Crystal & Symmetry & Theory & Result & experiment \\
\hline
Y8GeTe3S3 & R-3m & r²SCAN+rVV10 & plasma frequency 2.20 eV; Fermi-surface rms average of v$_F$ 3.52 ×10⁵ m/s; ρλ 39.7 ×10⁻¹⁶ Ω m²; smallest principal plasma frequency 1.52 eV; maximum plasma frequency 2.47 eV; product of bulk resistivity and mean free path (ρ$_{0λ}$) along the optimal axis 32.0 ×10⁻¹⁶ Ω m² & - \\
zeta-MnZn$_{13}$ & - & r2SCAN meta-GGA & plasma frequency 3.78 eV; Fermi-surface rms average of v$_F$ 6.04 ×10⁵ m/s; ρλ 22.6 ×10⁻¹⁶ Ω m²; smallest principal plasma frequency 2.54 eV; maximum plasma frequency 4.27 eV; product of bulk resistivity and mean free path (ρ$_{0λ}$) along the optimal axis 18.2 ×10⁻¹⁶ Ω m² & - \\
O12 Pt2 Y5 & C2/m, no. 12 & r2SCAN meta-GGA & plasma frequency 0.80 eV; Fermi-surface rms average of v$_F$ 1.07 ×10⁵ m/s; ρλ 86.4 ×10⁻¹⁶ Ω m²; smallest principal plasma frequency 0.35 eV; maximum plasma frequency 1.08 eV; product of bulk resistivity and mean free path (ρ$_{0λ}$) along the optimal axis 52.4 ×10⁻¹⁶ Ω m² & - \\
Fe6Ge2N & P4/mmm & r2SCAN meta-GGA & plasma frequency 2.67 eV; Fermi-surface rms average of v$_F$ 2.64 ×10⁵ m/s; ρλ 20.3 ×10⁻¹⁶ Ω m²; smallest principal plasma frequency 2.20 eV; maximum plasma frequency 2.87 eV; product of bulk resistivity and mean free path (ρ$_{0λ}$) along the optimal axis 17.2 ×10⁻¹⁶ Ω m² & - \\
Ag2 F8 Ir1 K1 & P2/m, no. 10 & r2SCAN meta-GGA & plasma frequency 0.72 eV; Fermi-surface rms average of v$_F$ 1.65 ×10⁵ m/s; ρλ 166 ×10⁻¹⁶ Ω m²; smallest principal plasma frequency 0.25 eV; maximum plasma frequency 1.13 eV; product of bulk resistivity and mean free path (ρ$_{0λ}$) along the optimal axis 70.3 ×10⁻¹⁶ Ω m² & - \\
As1 Mg6 Pd5 & Immm, no. 71 & r2SCAN meta-GGA & plasma frequency 4.53 eV; Fermi-surface rms average of v$_F$ 6.53 ×10⁵ m/s; ρλ 16.5 ×10⁻¹⁶ Ω m²; smallest principal plasma frequency 4.22 eV; maximum plasma frequency 4.96 eV; product of bulk resistivity and mean free path (ρ$_{0λ}$) along the optimal axis 14.3 ×10⁻¹⁶ Ω m² & - \\
Co1 Hf1 Mg1 Rh1 & P4mm, no. 99 & r2SCAN meta-GGA & plasma frequency 2.57 eV; Fermi-surface rms average of v$_F$ 3.37 ×10⁵ m/s; ρλ 27.6 ×10⁻¹⁶ Ω m²; smallest principal plasma frequency 1.52 eV; maximum plasma frequency 2.96 eV; product of bulk resistivity and mean free path (ρ$_{0λ}$) along the optimal axis 21.4 ×10⁻¹⁶ Ω m² & - \\
Bi2 Hg1 & I4/mmm, no. 139 & r²SCAN+rVV10 & plasma frequency 8.15 eV; Fermi-surface rms average of v$_F$ 13.4 ×10⁵ m/s; ρλ 10.3 ×10⁻¹⁶ Ω m²; smallest principal plasma frequency 7.22 eV; maximum plasma frequency 8.58 eV; product of bulk resistivity and mean free path (ρ$_{0λ}$) along the optimal axis 9.58 ×10⁻¹⁶ Ω m² & - \\
Ca1 Co1 Ga2 Zn1 & P4/mmm, no. 123 & r2SCAN meta-GGA & plasma frequency 3.50 eV; Fermi-surface rms average of v$_F$ 5.85 ×10⁵ m/s; ρλ 25.1 ×10⁻¹⁶ Ω m²; smallest principal plasma frequency 3.20 eV; maximum plasma frequency 3.64 eV; product of bulk resistivity and mean free path (ρ$_{0λ}$) along the optimal axis 23.5 ×10⁻¹⁶ Ω m² & - \\
Ge1 Ru2 Sc3 & P4/mmm, no. 123 & r2SCAN meta-GGA & plasma frequency 4.78 eV; Fermi-surface rms average of v$_F$ 6.46 ×10⁵ m/s; ρλ 14.6 ×10⁻¹⁶ Ω m²; smallest principal plasma frequency 3.13 eV; maximum plasma frequency 5.43 eV; product of bulk resistivity and mean free path (ρ$_{0λ}$) along the optimal axis 11.5 ×10⁻¹⁶ Ω m² & - \\
Au4 Cu1 Sr2 Zn3 & P-4m2, no. 115 & r2SCAN meta-GGA & plasma frequency 5.31 eV; Fermi-surface rms average of v$_F$ 7.22 ×10⁵ m/s; ρλ 13.6 ×10⁻¹⁶ Ω m²; smallest principal plasma frequency 4.20 eV; maximum plasma frequency 5.78 eV; product of bulk resistivity and mean free path (ρ$_{0λ}$) along the optimal axis 11.7 ×10⁻¹⁶ Ω m² & - \\
Ga1 Sn1 Sr1 & P3m1, no. 156 & r2SCAN meta-GGA & plasma frequency 3.63 eV; Fermi-surface rms average of v$_F$ 6.29 ×10⁵ m/s; ρλ 24.2 ×10⁻¹⁶ Ω m²; smallest principal plasma frequency 3.55 eV; maximum plasma frequency 3.78 eV; product of bulk resistivity and mean free path (ρ$_{0λ}$) along the optimal axis 21.7 ×10⁻¹⁶ Ω m² & - \\
Cu2 Sc3 Zn4 & C2/m, no. 12 & r2SCAN meta-GGA & plasma frequency 4.18 eV; Fermi-surface rms average of v$_F$ 4.71 ×10⁵ m/s; ρλ 14.1 ×10⁻¹⁶ Ω m²; smallest principal plasma frequency 3.27 eV; maximum plasma frequency 4.98 eV; product of bulk resistivity and mean free path (ρ$_{0λ}$) along the optimal axis 10.3 ×10⁻¹⁶ Ω m² & - \\
Ce2 Cr1 Ir1 O2 P2 & P-4m2, no. 115 & r2SCAN meta-GGA & plasma frequency 1.86 eV; Fermi-surface rms average of v$_F$ 1.75 ×10⁵ m/s; ρλ 32.2 ×10⁻¹⁶ Ω m²; smallest principal plasma frequency 1.00 eV; maximum plasma frequency 2.17 eV; product of bulk resistivity and mean free path (ρ$_{0λ}$) along the optimal axis 25.9 ×10⁻¹⁶ Ω m² & - \\
Pt2Cu3Zn & P21/m & r2SCAN meta-GGA & plasma frequency 5.82 eV; Fermi-surface rms average of v$_F$ 7.38 ×10⁵ m/s; ρλ 11.6 ×10⁻¹⁶ Ω m²; smallest principal plasma frequency 5.51 eV; maximum plasma frequency 6.26 eV; product of bulk resistivity and mean free path (ρ$_{0λ}$) along the optimal axis 10.8 ×10⁻¹⁶ Ω m² & - \\
Sc5AgGa4 & P4/mmm & r2SCAN meta-GGA & plasma frequency 2.83 eV; Fermi-surface rms average of v$_F$ 3.02 ×10⁵ m/s; ρλ 22.7 ×10⁻¹⁶ Ω m²; smallest principal plasma frequency 1.80 eV; maximum plasma frequency 3.23 eV; product of bulk resistivity and mean free path (ρ$_{0λ}$) along the optimal axis 17.6 ×10⁻¹⁶ Ω m² & - \\
Fe1 Ni5 V4 & P4/mmm, no. 123 & r2SCAN meta-GGA & plasma frequency 4.67 eV; Fermi-surface rms average of v$_F$ 3.61 ×10⁵ m/s; ρλ 9.10 ×10⁻¹⁶ Ω m²; smallest principal plasma frequency 2.44 eV; maximum plasma frequency 5.46 eV; product of bulk resistivity and mean free path (ρ$_{0λ}$) along the optimal axis 6.90 ×10⁻¹⁶ Ω m² & - \\
Ba4Pt3Ge & Pmm2 & r2SCAN meta-GGA & plasma frequency 2.20 eV; Fermi-surface rms average of v$_F$ 3.78 ×10⁵ m/s; ρλ 44.1 ×10⁻¹⁶ Ω m²; smallest principal plasma frequency 1.14 eV; maximum plasma frequency 3.12 eV; product of bulk resistivity and mean free path (ρ$_{0λ}$) along the optimal axis 23.1 ×10⁻¹⁶ Ω m² & - \\
Dy3 Os1 & Pnma, no. 62 & r2SCAN meta-GGA & plasma frequency 2.07 eV; Fermi-surface rms average of v$_F$ 2.61 ×10⁵ m/s; ρλ 32.5 ×10⁻¹⁶ Ω m²; smallest principal plasma frequency 2.03 eV; maximum plasma frequency 2.11 eV; product of bulk resistivity and mean free path (ρ$_{0λ}$) along the optimal axis 30.5 ×10⁻¹⁶ Ω m² & - \\
Mg2 Si2 Zn1 & P-1, no. 2 & r2SCAN meta-GGA & plasma frequency 3.24 eV; Fermi-surface rms average of v$_F$ 6.41 ×10⁵ m/s; ρλ 32.6 ×10⁻¹⁶ Ω m²; smallest principal plasma frequency 2.55 eV; maximum plasma frequency 3.96 eV; product of bulk resistivity and mean free path (ρ$_{0λ}$) along the optimal axis 24.1 ×10⁻¹⁶ Ω m² & - \\
Ag1 Cu3 Ga4 Y2 & P-4m2, no. 115 & r2SCAN meta-GGA & plasma frequency 5.94 eV; Fermi-surface rms average of v$_F$ 7.23 ×10⁵ m/s; ρλ 10.6 ×10⁻¹⁶ Ω m²; smallest principal plasma frequency 5.62 eV; maximum plasma frequency 6.09 eV; product of bulk resistivity and mean free path (ρ$_{0λ}$) along the optimal axis 9.70 ×10⁻¹⁶ Ω m² & - \\
Pd4 Se2 Te3 & C2/m, no. 12 & r2SCAN meta-GGA & plasma frequency 3.78 eV; Fermi-surface rms average of v$_F$ 5.24 ×10⁵ m/s; ρλ 19.5 ×10⁻¹⁶ Ω m²; smallest principal plasma frequency 2.64 eV; maximum plasma frequency 4.66 eV; product of bulk resistivity and mean free path (ρ$_{0λ}$) along the optimal axis 13.6 ×10⁻¹⁶ Ω m² & - \\
As2 Cu13 & P-1, no. 2 & r2SCAN meta-GGA & plasma frequency 5.10 eV; Fermi-surface rms average of v$_F$ 6.63 ×10⁵ m/s; ρλ 13.2 ×10⁻¹⁶ Ω m²; smallest principal plasma frequency 4.59 eV; maximum plasma frequency 5.42 eV; product of bulk resistivity and mean free path (ρ$_{0λ}$) along the optimal axis 12.0 ×10⁻¹⁶ Ω m² & - \\
Pd2Si & Pnma & r2SCAN meta-GGA & plasma frequency 4.24 eV; Fermi-surface rms average of v$_F$ 7.33 ×10⁵ m/s; ρλ 21.0 ×10⁻¹⁶ Ω m²; smallest principal plasma frequency 3.67 eV; maximum plasma frequency 4.53 eV; product of bulk resistivity and mean free path (ρ$_{0λ}$) along the optimal axis 17.2 ×10⁻¹⁶ Ω m² & Pd2Si (P-62m): plasma energy 2.8 eV (Drude fit to optical constants) \\
Ge1 Pd1 Rh1 & Pnma, no. 62 & r2SCAN meta-GGA & plasma frequency 3.71 eV; Fermi-surface rms average of v$_F$ 4.06 ×10⁵ m/s; ρλ 15.7 ×10⁻¹⁶ Ω m²; smallest principal plasma frequency 2.63 eV; maximum plasma frequency 4.65 eV; product of bulk resistivity and mean free path (ρ$_{0λ}$) along the optimal axis 10.7 ×10⁻¹⁶ Ω m² & - \\
B1 In1 Ir3 & Pm-3m, no. 221 & r2SCAN meta-GGA & plasma frequency 3.96 eV; Fermi-surface rms average of v$_F$ 4.42 ×10⁵ m/s; ρλ 14.2 ×10⁻¹⁶ Ω m² & - \\
Ba2 Cu5 Pt5 & Pmmm, no. 47 & r2SCAN meta-GGA & plasma frequency 3.63 eV; Fermi-surface rms average of v$_F$ 5.73 ×10⁵ m/s; ρλ 22.4 ×10⁻¹⁶ Ω m²; smallest principal plasma frequency 3.30 eV; maximum plasma frequency 4.11 eV; product of bulk resistivity and mean free path (ρ$_{0λ}$) along the optimal axis 19.8 ×10⁻¹⁶ Ω m² & - \\
La5InAl5 & P-6m2 & r2SCAN meta-GGA & plasma frequency 2.09 eV; Fermi-surface rms average of v$_F$ 2.65 ×10⁵ m/s; ρλ 31.3 ×10⁻¹⁶ Ω m²; smallest principal plasma frequency 2.05 eV; maximum plasma frequency 2.11 eV; product of bulk resistivity and mean free path (ρ$_{0λ}$) along the optimal axis 29.7 ×10⁻¹⁶ Ω m² & - \\
S5 Se1 Ta2 W1 & Cm, no. 8 & r²SCAN+rVV10 & plasma frequency 2.81 eV; Fermi-surface rms average of v$_F$ 3.38 ×10⁵ m/s; ρλ 21.4 ×10⁻¹⁶ Ω m²; smallest principal plasma frequency 0.43 eV; maximum plasma frequency 3.49 eV; product of bulk resistivity and mean free path (ρ$_{0λ}$) along the optimal axis 14.1 ×10⁻¹⁶ Ω m² & - \\
Ho5 Ni1 Pb3 & P6$_3$/mcm, no. 193 & r2SCAN meta-GGA & plasma frequency 2.26 eV; Fermi-surface rms average of v$_F$ 2.49 ×10⁵ m/s; ρλ 27.0 ×10⁻¹⁶ Ω m²; smallest principal plasma frequency 1.75 eV; maximum plasma frequency 3.03 eV; product of bulk resistivity and mean free path (ρ$_{0λ}$) along the optimal axis 17.2 ×10⁻¹⁶ Ω m² & - \\
Cu2 In1 Mg1 & P6$_3$/mmc, no. 194 & r2SCAN meta-GGA & plasma frequency 7.07 eV; Fermi-surface rms average of v$_F$ 11.1 ×10⁵ m/s; ρλ 11.2 ×10⁻¹⁶ Ω m²; smallest principal plasma frequency 5.57 eV; maximum plasma frequency 7.72 eV; product of bulk resistivity and mean free path (ρ$_{0λ}$) along the optimal axis 9.71 ×10⁻¹⁶ Ω m² & - \\
Te1 Ti2 & I4/mmm, no. 139 & r2SCAN meta-GGA & plasma frequency 4.30 eV; Fermi-surface rms average of v$_F$ 4.45 ×10⁵ m/s; ρλ 12.1 ×10⁻¹⁶ Ω m²; smallest principal plasma frequency 4.02 eV; maximum plasma frequency 4.82 eV; product of bulk resistivity and mean free path (ρ$_{0λ}$) along the optimal axis 10.3 ×10⁻¹⁶ Ω m² & - \\